In the laboratory, Cu2MnSn (Cu2MnAl type, Fm-3m, Z = 4, high-temperature phase) shows a conventional cell volume of 235 Å³.
According to lab measurements, BaGa4 (BaAl4 type, I4/mmm, Z = 2) has a conventional cell volume of 224 Å³.
In the laboratory, TiO2 (rutile type, P42/mnm, Z = 2) shows a conventional cell volume of 62 Å³.
In the laboratory, NaCuO (I4/m, 24 atoms per cell, diffraction) shows a conventional cell volume of 367 Å³.
According to lab measurements, C9H7N5 (P-1, Z = 2, 293 K, diffraction) has a conventional cell volume of 449 Å³.
In the laboratory, NaCuSe (P4/nmm, Z = 2, diffraction) shows a conventional cell volume of 115 Å³.
According to lab measurements, CeHC3O6 (Pna21, 44 atoms per cell, 120 K, diffraction) has a conventional cell volume of 534 Å³.
In the laboratory, MnCr2O4 (cubic spinel, Fd-3m, 56 atoms per cell, 298 K) shows a conventional cell volume of 601 Å³.
In the laboratory, NaHfCuSe3 (Pnma, 24 atoms per cell, diffraction) shows a conventional cell volume of 528 Å³.
In the laboratory, CeCo4B (CeCo4B type, P6/mmm, Z = 2) shows a conventional cell volume of 149 Å³.
According to lab measurements, LiZn (NaTl type (B32), Fd-3m, 16 atoms per cell) has a conventional cell volume of 241 Å³.
In the laboratory, Fe17Th2 (rhombohedral, R-3m, hexagonal axes, 57 atoms per cell) shows a conventional cell volume of 792 Å³.
According to lab measurements, In2O3 (Ia-3, 80 atoms per cell, powder, X-ray diffraction) has a conventional cell volume of 1030 Å³.
In the laboratory, C12H8O3 (P-1, Z = 2, 120 K, diffraction) shows a conventional cell volume of 444 Å³.
In the laboratory, YB12 (cubic, Fm-3m, 52 atoms per cell) shows a conventional cell volume of 416 Å³.
In the laboratory, Pb (fcc, Fm-3m, 4 atoms per cell, 293 K) shows a conventional cell volume of 120 Å³.
According to lab measurements, S4N2 (P42nm, Z = 4, single crystal, 278 K, X-ray diffraction) has a conventional cell volume of 486 Å³.
According to lab measurements, HfTe2 (octahedral coordination, P-3m1, Z = 1) has a conventional cell volume of 90 Å³.
According to lab measurements, KNbO3 (tetragonal perovskite, P4mm, 5 atoms per cell, powder neutron diffraction) has a conventional cell volume of 65 Å³.
According to lab measurements, SrAg2Si2 (I4/mmm, Z = 2) has a conventional cell volume of 201 Å³.
In the laboratory, ScSb (Fm-3m, 8 atoms per cell, diffraction) shows a conventional cell volume of 201 Å³.
In the laboratory, MnH2SO5 (C2/c, Z = 4, diffraction) shows a conventional cell volume of 381 Å³.
According to lab measurements, NiSbS (ullmannite, P213, Z = 4) has a conventional cell volume of 204 Å³.
According to lab measurements, Sc(Al2Fe)4 (I4/mmm, Z = 2, 8 K) has a conventional cell volume of 372 Å³.